[PET-MAD-S 1.6 (machine-learned potential)] ZrNb2CN2 [I4/mmm]: lowest zone-centre optic mode frequency (negative when imaginary) = 133.7 cm⁻¹
[r2SCAN meta-GGA] Zn3Zr5 [P6_3/mcm, #193]: volume = 19.7 Å^3/atom
[r2SCAN meta-GGA] NaMg4AlP4 [C2/m]: calculated VBM–CBM gap = 1.24 eV
[DFT (PBEsol)] α-B [R-3m], -2% biaxial strain in the (0001) plane: lowest zone-centre optic mode frequency (negative when imaginary) = 487.8 cm⁻¹, directionally averaged lattice thermal conductivity κL at 300 K = 129.1 W/m·K, lattice thermal conductivity perpendicular to the c axis at 300 K = 104.2 W/m·K, c-axis κ_lat at 300 K = 178.8 W/m·K, mean κ_lat of the monoisotopic crystal at T = 300 K = 151.9 W/m·K [experimental value: unstrained B (phase not stated): thermal conductivity 27 W/(m K) (300 K); unstrained B (β, R-3m): thermal conductivity 27 W/(m K) (single crystal, 290 K, averaged over crystal directions); unstrained B (β-rhombohedral, R-3m): thermal conductivity 27.4 W/(m K) (298 K)]
[rev-vdW-DF2] ZrGeO3 [R-3, #148]: net spin moment = 0.00 μB per atom
[DFT-LDA] GaS, neutral Ga-on-S antisite in a sheet, 36-atom cell: maximum atom-resolved spin moment = 0.266 μ_B
[r2SCAN meta-GGA] Tc2Ti3H2 [I4/mmm, #139]: crystallographic density Dx = 7.05 g cm⁻³, signed distance to the hull of all other phases (positive above) = 9 meV per atom, electronic DOS g(EF) = 0.40 per eV per atom
[optB86b-vdW] tetragonal CuI: calculated VBM–CBM gap = 1.48 eV [experimental value: CuI (F-43m): band gap 3.1 eV (approximate value)]
[HSE06 hybrid DFT] SrTa2O6 [P-31m]: calculated VBM–CBM gap = 6.06 eV [experimental value: SrTa2O6 (Pnma): band gap 4.4 eV (powder, diffuse-reflection absorption spectroscopy)]
[DFT (PBEsol)] NbBa2O4 [I4/mmm, #139], wavelength: 633, thickness: 10: minimum plasma frequency over polarization directions = 2.50 eV, transparency bandwidth above the lowest plasmon energy = 2.11 eV, optical reflectivity at a wavelength of 633 nm = 5 %, Q_LSP (−ε′/ε″) at 633 nm = 0.00, color coordinate L* = 33, a* value = -5
[DFT (PBEsol)] Cu6Sb [P4/mmm, #123]: phonon contribution to the resistivity at T = 300 K along the best-conducting axis = 6.05 uOhm cm, electrical resistivity anisotropy ratio (max/min) = 1.34, ρph(77 K) from Ziman's resistivity formula = 1.42 uOhm cm, temperature coefficient of resistivity (TCR) due to electron-phonon scattering at 300 K = 0.35 % per K, Drude scattering time τ at 300 K = 12.9 fs, unscreened plasma energy ħω_p calculated with the PBEsol functional = 7.22 eV
[r2SCAN meta-GGA] TcH2 [Fm-3m]: crystallographic density Dx = 8.24 g cm⁻³, signed distance to the hull of all other phases (positive above) = 211 meV per atom, cohesive energy (E_coh) = 3.48 eV/atom, electronic DOS g(EF) = 0.44 per eV per atom
[r2SCAN meta-GGA] Ni3Mn4Sb4 [P-43m, #215]: crystallographic density Dx = 7.31 g cm⁻³, signed distance to the hull of all other phases (positive above) = 35 meV per atom, cohesive energy (E_coh) = 3.69 eV/atom, electronic DOS g(EF) = 0.29 per eV per atom
[r2SCAN meta-GGA] NaGeIO6 [P312]: net spin moment = 0.00 μB per atom
[HSE06 hybrid DFT] Zr3Ba2O8 [C2/m, #12]: calculated VBM–CBM gap = 5.46 eV
[r2SCAN meta-GGA] BiZrO3F3 [R3], no spin: crystallographic density Dx = 5.44 g cm⁻³, cohesive energy (E_coh) = 4.83 eV/atom
[r2SCAN0] ZnBa2F6 [I4/mmm, #139]: calculated VBM–CBM gap = 8.70 eV
[r2SCAN+U] Ruddlesden-Popper Cr2Sr3O7: crystallographic density Dx = 5.41 g cm⁻³
[r2SCAN+rVV10] Pb3O(BO3)F [Pbcm]: crystallographic density Dx = 8.16 g cm⁻³, signed distance to the hull of all other phases (positive above) = 4 meV per atom, cohesive energy (E_coh) = 5.00 eV/atom
[full matrix elements in PBEsol, on HSE06's bands] BiAuRa2 [Fm-3m, #225], carriers: holes: full-matrix-element hole mobility = 140 cm2/V·s
[MS2] Ca3BN3 [P4/mmm, #123], -2.4% biaxial strain in the (001) plane: total energy per atom referenced to zero strain = 11.62 meV per atom, mean in-plane normal stress in the tension-positive convention = -5.202 GPa
[r2SCAN+rVV10] LiBr3·2H2O [P1, #1]: ΔHf = -0.98 eV/atom
[PET-OMat-S (machine-learned potential)] β-AlLi, +2% biaxial strain in the (001) plane: total energy per atom referenced to zero strain = 2.462 meV per atom, mean in-plane normal stress in the tension-positive convention = 1.261 GPa
[r2SCAN meta-GGA] Nb2Ni3Be12Ga2 [R-3m]: crystallographic density Dx = 5.28 g cm⁻³, signed distance to the hull of all other phases (positive above) = 41 meV per atom, cohesive energy (E_coh) = 4.38 eV/atom, electronic DOS g(EF) = 0.35 per eV per atom
[GW (G0W0 from PBE)] ordered AlAs0.5Sb0.5 [P-4m2, #115]: calculated Eg^dir = 1.305 eV
[revPBE] MoSSe [P-6m2, #187], Sb_Se center, under +2% of biaxial strain in the (0001) plane, 1 in 8 (remark: doubtful: the moment doesn't fit the electron count, so bands are partly filled on this k-mesh): M_tot per cell = 0.754 μ_B, maximum atom-resolved spin moment = 0.131 μ_B
[rSCAN] MoRuGe2 [P21]: ΔHf = -0.16 eV/atom
[r2SCAN meta-GGA] Pt3Th7 [P6_3mc, #186]: volume = 28.3 Å^3/atom
[DFT (PBEsol)] sudburyite (PdSb) [P6_3/mmc, #194], +2% biaxial strain in the (0001) plane: calculated VBM–CBM gap = 0.00 eV [experimental value: unstrained PdSb (B8_1, P63/mmc): band gap 0 eV (a metal, no gap)]
[VASP (PBEsol with hybrid band edges)] Ge:Ga (N_Ga = 10^20 cm⁻³, T_growth = 750 °C): log10 of the p-type carrier density in 1/cm³ = 20.00, acceptor ionisation energy = 0.00817 eV, compensating charge density (log10 of the value in cm⁻³) = 12.64
[rSCAN] NbFeSb [F-43m]: volume = 17.3 Å^3/atom
[PET-OMAD-S (machine-learned potential)] ordered PbSe0.25S0.75 [Pm-3m, #221]: bulk modulus B = 53 GPa